[r2SCAN meta-GGA] Ba2ScIrO6 (Fm-3m): field gradient Vzz (Ba) = -0.02 ×10²¹ V/m², field gradient Vzz (Sc) = -0.01 ×10²¹ V/m², field gradient Vzz (O) = 8.01 ×10²¹ V/m², field gradient's asymmetry (O) = 0.00, quadrupole coupling size (O) = 4.96 MHz, highest NQR line (O) = 1.49 MHz
[r2SCAN+rVV10] RbLaBeSe3 (Cmcm, No. 63): nearest neighbours (Be–Se) = 2.21 Å, nearest neighbours (La–Se) = 2.95 Å, nearest neighbours (Rb–Se) = 3.46 Å
[r2SCAN meta-GGA] MgCd2O3 (Cc): vibrational free energy (50 K) = 56 meV/atom, vibrational free energy (100 K) = 53 meV/atom, vibrational free energy (200 K) = 40 meV/atom, vibrational free energy (298 K) = 19 meV/atom, vibrational free energy (600 K) = -83 meV/atom, vibrational free energy (1000 K) = -275 meV/atom
[r2SCAN+rVV10] Sr4BiO7 (P21), (001) surface (remark: about 0.9 eV more on a face of like energy): surface semilocal electron affinity = 3.16 eV, surface semilocal ionisation energy = 4.30 eV
[PBE0@PBE] (010)-oriented ordered Ga0.75Al0.25N surface (Cm, No. 8), 7.9 Å slab: calculated smallest direct gap = 3.905 eV; vs experiment: Ga0.75Al0.25N (alloy, P63mc): band gap = 3.95 eV (film, 106 nm, 300 K, spectroscopic ellipsometry)
[r2SCAN meta-GGA] NdNiAl (P-62m): energy of formation = -0.51 eV/atom
[r2SCAN meta-GGA] Ho3Ni6Si2 (Im-3m, No. 229) (remark: 4f levels left out): calculated band gap = 0.00 eV
[r2SCAN meta-GGA] ScAu4 (I4/m, No. 87): electron phonon coupling lambda = 0.21, three lowest branches share of lambda = 31 %, superconducting temperature = 0.00 K, superconducting temperature anisotropic = 0.00 K, Sommerfeld coefficient with phonon enhancement = 4.2 mJ/(K² mol of formula units), states of both spins at Fermi level = 0.29 per eV per atom
[HSE06+D3] BaCuAuO4 (C2/m, No. 12): calculated band gap = 2.29 eV
[r2SCAN+rVV10 with HSE06 band edges] Ba2CaAl2P4 (C2/m, No. 12), Li_Ca center, in the growth regime where the defect forms most readily: formation energy with Fermi level at valence band top (charge +1) = 1.31 eV, formation energy with Fermi level at valence band top (charge -1) = 1.69 eV
[r2SCAN meta-GGA] Sr2CuGa3Al4 (P-4m2, No. 115): mean Bader basin volume (Sr) = 19.0 Å³, mean Bader basin volume (Cu) = 22.1 Å³, mean Bader basin volume (Ga) = 29.4 Å³, mean Bader basin volume (Al) = 14.2 Å³
[r2SCAN+U] Cs2Cu(CO3)2 (Fdd2, No. 43): electrons per atom (filled shells, O 2p) = 4.9, band centre from the valence band top (filled shells, O 2p) = -3.24 eV
[r2SCAN meta-GGA] Fe7C3 (Pnma, No. 62): nearest neighbours (Fe–C) = 1.93 Å
[HSEsol] Ba12Zn12PdZrS28 (I4/m, No. 87): volume = 23.5 Å³/atom
[r2SCAN meta-GGA] Zn3In4 (P6/mmm, No. 191): permittivity at 633 nm (ε1) = -42, permittivity at 633 nm (ε2) = 24
[r2SCAN meta-GGA] (In0.896Sc0.104)2O3 (Ia-3, No. 206), random mixed crystal: volume = 13.0 Å³/atom